FeCo2 in P4/mmm, No. 123 by DFT-r2SCAN -> maximum magnetic moment on an individual atom 3.02 Bohr magnetons, μ_0M_s 2.29 T, absolute spin polarisation at the Fermi level 63 %, energy of the lowest non-ferromagnetic order relative to the ferromagnetic state 278 meV per magnetic atom
Ag2MnSiS4 in I-4, No. 82 by DFT-r2SCAN -> maximum magnetic moment on an individual atom 4.18 Bohr magnetons, μ_0M_s 0.00 T, energy of the lowest non-ferromagnetic order relative to the ferromagnetic state -5 meV per magnetic atom
BaGd2NiO5 in Immm by r2SCAN+U+rVV10 -> maximum magnetic moment on an individual atom 6.85 Bohr magnetons, μ_0M_s 0.00 T, energy of the lowest non-ferromagnetic order relative to the ferromagnetic state -23 meV per magnetic atom
cuprous ferrite (CuFeO2) in I-4m2, No. 119 by r2SCAN+U -> maximum magnetic moment on an individual atom 3.70 Bohr magnetons, μ_0M_s 0.00 T, energy of the lowest non-ferromagnetic order relative to the ferromagnetic state -230 meV per magnetic atom; vs expt.: CuFeO2 (delafosite, R-3m): ordered moment = 4.4 μB (for Fe); CuFeO2 (delafossite, rhombohedral, R-3m): saturation moment per atom = 1.25 μB (powder, in a saturating field, 8 K, pulsed-field magnetization)
IrCu in P6_3/mmc, No. 194 by DFT-r2SCAN (remark: the magnetic order is undecided) -> maximum magnetic moment on an individual atom 0.17 Bohr magnetons, μ_0M_s 0.07 T, absolute spin polarisation at the Fermi level 49 %, energy of the lowest non-ferromagnetic order relative to the ferromagnetic state 2 meV per magnetic atom
Mg2Cr2S5 in P-6m2, No. 187 by r2SCAN+rVV10 -> maximum magnetic moment on an individual atom 2.79 Bohr magnetons, μ_0M_s 0.00 T, energy of the lowest non-ferromagnetic order relative to the ferromagnetic state -1 meV per magnetic atom
LiThO2 in R-3m, No. 166 by DFT-r2SCAN (remark: the magnetic order is undecided) -> maximum magnetic moment on an individual atom 0.24 Bohr magnetons, μ_0M_s 0.00 T, absolute spin polarisation at the Fermi level 0.00 %, energy of the lowest non-ferromagnetic order relative to the ferromagnetic state -3 meV per magnetic atom
Ti3Pd4 in Cmcm, No. 63 by DFT-r2SCAN (remark: the magnetic order is undecided) -> maximum magnetic moment on an individual atom 0.84 Bohr magnetons, μ_0M_s 0.00 T, absolute spin polarisation at the Fermi level 0.00 %, energy of the lowest non-ferromagnetic order relative to the ferromagnetic state -1 meV per magnetic atom
ScCrB4 in Pbam, No. 55 by DFT-r2SCAN -> maximum magnetic moment on an individual atom 1.43 Bohr magnetons, μ_0M_s 0.00 T, absolute spin polarisation at the Fermi level 0.00 %, energy of the lowest non-ferromagnetic order relative to the ferromagnetic state -167 meV per magnetic atom
Zr5Bi3 in P6_3/mcm, No. 193 by r2SCAN+rVV10 (remark: the magnetic order is undecided) -> maximum magnetic moment on an individual atom 0.25 Bohr magnetons, μ_0M_s 0.08 T, absolute spin polarisation at the Fermi level 18 %, energy of the lowest non-ferromagnetic order relative to the ferromagnetic state 4 meV per magnetic atom
BiGeRuO7 in Cmc2_1, No. 36 by r2SCAN+rVV10 -> maximum magnetic moment on an individual atom 0.35 Bohr magnetons, μ_0M_s 0.00 T, energy of the lowest non-ferromagnetic order relative to the ferromagnetic state -4 meV per magnetic atom
Sr3V2WO9 in P4/mmm, No. 123 by DFT-r2SCAN -> maximum magnetic moment on an individual atom 1.04 Bohr magnetons, μ_0M_s 0.00 T, absolute spin polarisation at the Fermi level 0.00 %, energy of the lowest non-ferromagnetic order relative to the ferromagnetic state -34 meV per magnetic atom
GeIr2O7 in C2/c, No. 15 by r2SCAN+rVV10 -> maximum magnetic moment on an individual atom 0.30 Bohr magnetons, μ_0M_s 0.00 T, absolute spin polarisation at the Fermi level 0.00 %, energy of the lowest non-ferromagnetic order relative to the ferromagnetic state -16 meV per magnetic atom
NiMo2O6 in C2/m, No. 12 by r2SCAN+U -> maximum magnetic moment on an individual atom 1.70 Bohr magnetons, μ_0M_s 0.00 T, energy of the lowest non-ferromagnetic order relative to the ferromagnetic state -7 meV per magnetic atom
Hf3CoSi3 in C2/m, No. 12 by DFT-r2SCAN -> maximum magnetic moment on an individual atom 0.81 Bohr magnetons, μ_0M_s 0.00 T, absolute spin polarisation at the Fermi level 0.00 %, energy of the lowest non-ferromagnetic order relative to the ferromagnetic state -12 meV per magnetic atom
LiCoSbO4 in Imma, No. 74 by DFT-r2SCAN -> maximum magnetic moment on an individual atom 2.55 Bohr magnetons, μ_0M_s 0.00 T, energy of the lowest non-ferromagnetic order relative to the ferromagnetic state -8 meV per magnetic atom
Ca2Fe2TaN5 in P2_1, No. 4 by DFT-r2SCAN -> maximum magnetic moment on an individual atom 3.36 Bohr magnetons, μ_0M_s 0.00 T, energy of the lowest non-ferromagnetic order relative to the ferromagnetic state -437 meV per magnetic atom
MnCo6Si in Amm2, No. 38 by DFT-r2SCAN -> maximum magnetic moment on an individual atom 3.32 Bohr magnetons, μ_0M_s 1.82 T, absolute spin polarisation at the Fermi level 51 %, energy of the lowest non-ferromagnetic order relative to the ferromagnetic state 123 meV per magnetic atom
Y2CoTi2N5 in C2/m by DFT-r2SCAN -> maximum magnetic moment on an individual atom 2.07 Bohr magnetons, μ_0M_s 0.21 T
LiBa4NiW2O12 in C2/m by r2SCAN+U (remark: the magnetic order is undecided) -> maximum magnetic moment on an individual atom 1.22 Bohr magnetons, μ_0M_s 0.00 T, energy of the lowest non-ferromagnetic order relative to the ferromagnetic state -1 meV per magnetic atom
HfTaFe4Sn2 in P4/mmm, No. 123 by DFT-r2SCAN -> maximum magnetic moment on an individual atom 2.01 Bohr magnetons, μ_0M_s 0.00 T, absolute spin polarisation at the Fermi level 0.00 %, energy of the lowest non-ferromagnetic order relative to the ferromagnetic state -149 meV per magnetic atom
CeTm2Co in Pnma, No. 62 by DFT-r2SCAN (remark: 4f moments left out) -> maximum magnetic moment on an individual atom 0.41 Bohr magnetons, μ_0M_s 0.13 T, absolute spin polarisation at the Fermi level 71 %, energy of the lowest non-ferromagnetic order relative to the ferromagnetic state 17 meV per magnetic atom
Mn3Co4Ge6 in Cmm2, No. 35 by DFT-r2SCAN -> maximum magnetic moment on an individual atom 3.99 Bohr magnetons, μ_0M_s 0.70 T, absolute spin polarisation at the Fermi level 16 %, energy of the lowest non-ferromagnetic order relative to the ferromagnetic state 8 meV per magnetic atom
VBe8Sn3Si4P16 in I-4, No. 82 by DFT-r2SCAN (remark: the magnetic order is undecided) -> maximum magnetic moment on an individual atom 1.00 Bohr magnetons, μ_0M_s 0.02 T, energy of the lowest non-ferromagnetic order relative to the ferromagnetic state -9 meV per magnetic atom
YCoC in P4/mmm by DFT-r2SCAN -> maximum magnetic moment on an individual atom 1.27 Bohr magnetons, μ_0M_s 0.00 T, absolute spin polarisation at the Fermi level 0.00 %, energy of the lowest non-ferromagnetic order relative to the ferromagnetic state -56 meV per magnetic atom
CmSBr in Pmmn, No. 59 by r2SCAN+rVV10 -> maximum magnetic moment on an individual atom 6.68 Bohr magnetons, μ_0M_s 0.00 T, energy of the lowest non-ferromagnetic order relative to the ferromagnetic state -15 meV per magnetic atom
BaPbAc2Ni2Ru2O12 in R-3, No. 148 by DFT-r2SCAN (remark: the magnetic order is undecided) -> maximum magnetic moment on an individual atom 1.67 Bohr magnetons, μ_0M_s 0.09 T, energy of the lowest non-ferromagnetic order relative to the ferromagnetic state -1.5 meV per magnetic atom
Zr3V2CrAs3 in I4/mmm by DFT-PBEsol -> maximum magnetic moment on an individual atom 1.48 Bohr magnetons, μ_0M_s 0.00 T, absolute spin polarisation at the Fermi level 0.00 %, energy of the lowest non-ferromagnetic order relative to the ferromagnetic state -51 meV per magnetic atom
CoMnFeCrN4 in I-4 by DFT-r2SCAN -> maximum magnetic moment on an individual atom 3.22 Bohr magnetons, μ_0M_s 0.27 T, absolute spin polarisation at the Fermi level 69 %
Fe7Al in I4/mmm, No. 139 by DFT-r2SCAN -> maximum magnetic moment on an individual atom 2.70 Bohr magnetons, μ_0M_s 2.16 T, absolute spin polarisation at the Fermi level 27 %, energy of the lowest non-ferromagnetic order relative to the ferromagnetic state 89 meV per magnetic atom
Mg7In8CrF40 in P-1 by DFT-r2SCAN (remark: the magnetic order is undecided) -> maximum magnetic moment on an individual atom 3.07 Bohr magnetons, μ_0M_s 0.06 T, energy of the lowest non-ferromagnetic order relative to the ferromagnetic state 0.0 meV per magnetic atom
Ac2MoO5 in Pnma, No. 62 by DFT-r2SCAN -> maximum magnetic moment on an individual atom 0.89 Bohr magnetons, μ_0M_s 0.00 T, energy of the lowest non-ferromagnetic order relative to the ferromagnetic state -15 meV per magnetic atom